DFT results

Q: What does r2SCAN+rVV10 give for C12H16B2Mg (P21/c, #14)?
A: The convex hull distance ΔE_hull is 109 meV atom⁻¹, the cohesive energy E_c is 4.75 eV/atom and the crystal density is 1.17 g cm⁻³.

Task: estimate the DFT-r2SCAN result for Ba3Co4Si16 (I4/mmm, #139).
Answer: mean Ba Bader volume 22.6 Å3, mean Co Bader volume 14.6 Å3 and mean Si Bader volume 16.8 Å3

Q: What does r2SCAN+rVV10 give for an As-for-Cu substitution (AsCu) in wurtzite-stannite Cu2CdSiS4 (1 in every 8 substituted)?
A: The substitution energy is 2.85 eV.

Task: estimate the DFT-r2SCAN result for Hf2Ti4C3S3 (C2/c, #15).
Answer: Hf-site V_zz -1.80 ×10²¹ V/m², EFG asymmetry parameter η at the Hf site 0.58, modulus of the hafnium nuclear quadrupole coupling e²Qq/h 147 MHz and highest pure quadrupole resonance frequency of hafnium 30.3 MHz

Task: estimate the DFT-r2SCAN result for YZn/Si(100).
Answer: interfacial energy -0.29 J/m²

Q: What does DFT-r2SCAN give for Zn4S2SeTe (Pm, #6) (ε_[100] = +0.8%, uniaxial)?
A: The low-frequency dielectric constant is 9.5.

Q: What does r2SCAN+rVV10 with dielectric-dependent hybrid r2SCAN band edges give for a tetragonal InGaSb2(112) [zincblende (110)]/tetragonal CuInTe2(110) stack, fit 2 (remark: not checked against measurements)?
A: The valence band offset E_v(film) − E_v(substrate) is 0.38 eV and the conduction band offset E_c(film) − E_c(substrate) is -0.34 eV.

Q: What does DFT-r2SCAN give for Mg2Cd3S4Te (R3m, #160)?
A: The cell parameter a is 4.202 angstrom, the unit-cell parameter c is 51.62 angstrom, the crystal density is 4.050 g cm⁻³ and the average distance from each atom to its closest neighbor is 2.537 angstrom.

Task: estimate the HSE06 + SOC result for holes in Ba3SnP3 (P21/c).
Answer: S (900 K, doping 1e+18 cm⁻³) 640 uV/K, S (900 K, doping 1e+19 cm⁻³) 444 uV/K, S (900 K, doping 1e+20 cm⁻³) 249 uV/K and S (900 K, doping 1e+21 cm⁻³) 73 uV/K

Task: estimate the r2SCAN+D3(BJ) result for TiSe2 (titanium diselenide) (R3m, #160).
Answer: volume per atom 22.0 Å^3/atom
Experiment gives TiSe2 (P-3m1) a volume of 21.60 Å³/atom (diffraction).

Task: estimate the DFT-HSE06 result for CaAg2InS4 (I-42m) (remark: without LO-TO splitting).
Answer: maximum zone-center phonon frequency (no LO-TO splitting) 322 cm-1

Q: What does r2SCAN + SOC give for Ti4WCo5 (P4/mmm, #123)?
A: The magnetic anisotropy energy density is 2.33 MJ/m³, the magnetocrystalline energy is 0.39 meV per magnetic atom, the μ₀H_a is 11 T, the magnetic hardness parameter κ is 3.21, the upper bound on (BH)_max is 57 kJ/m³ and the magnetization due to electron spin is 0.53 T.

Q: What does DFT-r2SCAN give for Co/Cd2SeTe(001)?
A: The interfacial energy is 1.31 J/m².

Q: What does DFT-r2SCAN give for Mg5Zn3 (I4/mcm)?
A: The interband contribution to ε_2 at 0.5 eV is 198, the interband contribution to ε_2 at 0.75 eV is 115, the interband contribution to ε_2 at 1 eV is 81, the interband contribution to ε_2 at 1.25 eV is 44, the interband contribution to ε_2 at 1.5 eV is 27 and the interband contribution to ε_2 at 2 eV is 14.

Q: What does DFT-r2SCAN give for MnFeCoNi (R3m) (+4.5% biaxial strain in the (0001) plane)?
A: The DOS within ~0.2 eV of E_F is 0.721 states/eV per atom, the avg. Fermi velocity v_F is 3.120 10⁵ m/s, the spin polarization around the Fermi energy is -54.98 % and the largest local magnetic moment (spin contribution) is 3.311 Bohr magnetons.

Q: What does optB88-vdW give for SmCrO3 (Pnma) (remark: 4f moments left out)?
A: The spin moment at the Cr site is 2.25 Bohr magnetons.

Q: What does DFT-r2SCAN give for SrAg2Ga (R-3m, #166)?
A: The DOS within ~0.2 eV of E_F is 0.469 states/eV per atom and the avg. Fermi velocity v_F is 7.044 10⁵ m/s.

Task: estimate the DFT-PBEsol result for Sc2S3 (scandium(III) sulfide) (Pnma, #62).
Answer: formation energy from the elements -1.92 eV/atom
Experiment gives Sc2S3 (Fddd) a formation enthalpy of -1171.5 kJ/mol (298 K).

Task: estimate the r2SCAN+U shifted to the HSE06 gap result for CaMg30TiO32 (P4/mmm).
Answer: n(0) 1.74, high-frequency relative permittivity 3.01, index of refraction n for 589 nm light 1.76, optical anisotropy Δn in the long-wavelength limit 0.000, double refraction for 589 nm light 0.000 and direct-transition absorption onset at α = 1 × 10⁴ cm⁻¹ 5.85 eV

Task: estimate the DFT-r2SCAN result for LaRhPtP (P4/nmm, #129).
Answer: interband contribution to ε_2 at 3 eV 14 and interband contribution to ε_2 at 5 eV 9.2

Task: estimate the DFT-HSE06 result for the La3Au3Bi4 (110) surface (I-43d, #220) (terminated by 2 Bi, with LaAu beneath, from the bulk band edges).
Answer: surface electron affinity 4.08 eV

Q: What does DFT-HSE06 give for AlSiAsS (P3m1, #156)?
A: The calculated bandgap is 1.76 eV.

Q: What does DFT-r2SCAN give for MnCoAlSi (Pmmm, #47)?
A: The magnetisation μ_0M is 0.20 T and the Fermi-level spin polarization is -66 %.

Task: estimate the PET-OMat-S (machine-learned potential) result for Cd2Hg3S2Te3 (Imm2, #44).
Answer: formation energy from the elements -0.11 eV/atom

Q: What does DFT-HSE06 give for Bi2Cd2O7 (Fd-3m, #227)?
A: The total magnetic moment per atom is 0.00 μB/atom.

Q: What does r2SCAN+U give for Cs3PbCo2F9 (P-3m1, #164)?
A: The total magnetic moment per atom is 0.00 μB/atom.

Q: What does r2SCAN+rVV10 give for Mn7CdO12 (Im-3, #204)?
A: The DOS within ~0.4 eV of E_F is 0.149 states/eV per atom, the spin polarization around the Fermi energy is 99.78 % and the largest local magnetic moment (spin contribution) is 3.539 Bohr magnetons.

Task: estimate the r2SCAN+rVV10 result for orthorhombic ruthenium diboride.
Answer: DOS within ~0.2 eV of E_F 0.193 states/eV per atom

Q: What does DFT-HSE06 give for Sc on Ti's site in CaSc2TiO6 (R3) (remark: further charges may be stable)?
A: The donor level (+/0) above E_v is 0.39 eV, the donor level (+/0) below E_c is 4.82 eV, the acceptor level (0/-) above E_v is 0.74 eV and the acceptor level (0/-) below E_c is 4.47 eV.

Q: What does DFT-r2SCAN give for RhPd5In6 (Cmmm, #65)?
A: The nearest-neighbour Rh–In distance is 2.79 angstrom and the nearest-neighbour Pd–In distance is 2.80 angstrom.

Q: What does DFT-r2SCAN give for Cu3Au-type ScIr3?
A: The compression modulus is 265 GPa.

Q: What does DFT-r2SCAN give for TaNi (P4/nmm, #129)?
A: The DOS within ~0.4 eV of E_F is 0.502 states/eV per atom, the Voigt–Reuss–Hill shear modulus is 87.76 GPa, the Young's modulus (Voigt–Reuss–Hill average) is 233.3 GPa, the elastic stiffness coefficient c11 is 300.2 GPa, the elastic stiffness coefficient c12 is 197.4 GPa and the elastic stiffness coefficient c13 is 177.3 GPa.